{"formula": "MnSb (NiAs type (B8), P63/mmc, 4 atoms per cell, at about 50 at.% Sb, X-ray diffraction)", "source": "lab-measured", "unit cell volume [Å³]": 85.43}
{"formula": "Tl3AsS3 (R3m, hexagonal axes, 21 atoms per cell, diffraction)", "source": "lab-measured", "unit cell volume [Å³]": 554.5}
{"formula": "C8H8F6N4NiO2Si (P4/mmm, 30 atoms per cell, 298 K, diffraction)", "source": "lab-measured", "unit cell volume [Å³]": 372.3}
{"formula": "LiMgAs (cubic MgAgAs type (C1b, half-Heusler), F-43m, Z = 4, 300 K, neutron powder diffraction)", "source": "lab-measured", "unit cell volume [Å³]": 235.6}
{"formula": "Ti (beta, bcc (W type), Im-3m, 2 atoms per cell, above 900 C)", "source": "lab-measured", "unit cell volume [Å³]": 36.15}
{"formula": "MgGeO3 (hexagonal, R-3, hexagonal axes, Z = 6, single crystal)", "source": "lab-measured", "unit cell volume [Å³]": 290.8}
{"formula": "GeTe (Fm-3m, 8 atoms per cell, diffraction)", "source": "lab-measured", "unit cell volume [Å³]": 218.2}
{"formula": "CdB2F8 (Pbca, Z = 8, 293 K, diffraction)", "source": "lab-measured", "unit cell volume [Å³]": 1056}